Simulation summary

compound, space group, case, method, result, measured
Sr2Ni2In, "Immm, #71", -, DFT-r2SCAN, interband contribution to ε2 at 3 eV 8.6; interband contribution to ε2 at 5 eV 2.9, -
SrAg, "Pnma, #62", -, DFT-r2SCAN, visible transmittance T_vis at a film thickness of 10 nm 46 %; hyperbolic bandwidth 0.00 eV; absorptive part ε2 of the interband dielectric function averaged from 800 to 2500 nm 31, -
Na2LiCaCl5, Cmc21, -, r²SCAN+rVV10 shifted to the HSE06 gap, refractive index in the long-wavelength limit 1.64; electronic part of the relative permittivity (εel) 2.68; optical constant n at 589 nm 1.66; long-wavelength birefringence 0.011; birefringence at a wavelength of 589 nm 0.012; νd 46, -
TiTcO4, I41md, start: r²SCAN, G0W0@r²SCAN, "CBM spin splitting (G0W0, r²SCAN starting point) 0.00 eV; spin splitting ΔE_VBM (G₀W₀/r²SCAN) 0.00 eV", -
B20 nickel monosilicide, "P213, #198", uniaxial strain ∥ [001]: +1.2%, DFT-HSE06, volume 11.1 Å3/atom, unstrained NiSi (Pnma): volume = 12.15 Å³/atom (diffraction)
Li3Pd4Ga2, P-3m1, -, DFT-r2SCAN, absorptive part ε2 of the interband dielectric function averaged from 800 to 2500 nm 33, -
La2YGa2, "C2/m, #12", -, DFT-r2SCAN, mean Bader charge on lanthanum atoms 1.09 e; mean Bader charge on yttrium atoms 1.26 e; mean Bader charge on gallium atoms -1.72 e, -
Pb2Cu(BO3)2, P21/c, -, DFT-r2SCAN, formation energy -1.82 eV atom⁻¹, -
Zr2Br3Cl, Pmn21, -, r²SCAN+rVV10, principal EFG component Vzz at the Cl site 3.31 ×10²¹ V/m²; (Vxx − Vyy)/Vzz at the Cl site 0.72; modulus of the chlorine nuclear quadrupole coupling e²Qq/h 6.53 MHz; highest Cl NQR frequency 3.54 MHz, -
RbK2NpCl6, "P21/c, #14", -, r²SCAN+U, modulus of the potassium nuclear quadrupole coupling e²Qq/h 1.85 MHz; highest K NQR frequency 1.03 MHz, -
HfTiAl2, P4/mmm, -, DFT-r2SCAN, "resistivity × MFP, worst axis 11.2 ×10⁻¹⁶ Ω m²", -
Hf3ZrO, "Pm-3m, #221", -, DFT-r2SCAN, modulus of rigidity 77.8 GPa; elastic modulus (E) 197 GPa; Poisson coefficient 0.26; ρ 11.6 g/cc; modulus of hydrostatic compression 139 GPa; universal elastic anisotropy (AU) 0.47, -